DFT results

Q: What does PBEsol give for A15 Ti$_3$Sb ((001)-plane biaxial strain: -0.8%)?
A: The atomic volume is 16.9 Å^3/atom.
When unstrained Ti3Sb (Pm-3n) is measured, the volume is 17.76 Å³/atom (diffraction).

Q: What does r2SCAN+rVV10 with HSE06 band edges give for a film of cubic NaCl(100) on cubic CaF$_2$(110), coincidence cell 2?
A: The barrier height for holes going from NaCl to CaF$_2$ is 1.77 eV and the barrier height for electrons going from CaF$_2$ to NaCl is -1.04 eV.

Task: estimate the r2SCAN result for Ti$_4$VN$_5$ [C2/m, #12].
Answer: mean atoms-in-molecules (AIM) charge on Ti 1.86 e, mean atoms-in-molecules (AIM) charge on V 1.57 e and mean atoms-in-molecules (AIM) charge on N -1.81 e

Task: estimate the r2SCAN result for BaCo$_2$AsP [I4mm, #107].
Answer: real part of the dielectric function at 633 nm 1.1 and Im(ε) at 633 nm 11